First-principles data

alpha-beryllium oxide was studied in HSEsol, where its calculated band gap equals 9.68 eV. Experimentally, it has a band gap of 10.6 eV (wurtzite).
Within HSE, AlInO3 (R3c) is found to have a calculated band gap of 4.22 eV.
GaMn2Ti (Fm-3m) (under biaxial strain of -2.4% in the (001) plane) was studied in LDA (remark: doubtful), where its calculated band gap equals 0.00 eV.
Y3IrAgAuIn3 (P-6) was studied in r²SCAN, where its calculated band gap equals 0.00 eV.
Within HSE, SnPt2TiSr (I-4m2) is found to have a calculated band gap of 0.00 eV.
The (11-20) surface of NaLiBe2As2 (P-3m1) (5.7 Å film) was studied in GGA-PBEsol, where its calculated band gap equals 1.16 eV.
Pd3Rh2 (I4/mmm) (fixed Rh2Ni3 cell) was studied in HSE, where its calculated band gap equals 0.00 eV.
VWTa2P4 (P-6m2) was studied in AM05, where its calculated band gap equals 0.00 eV.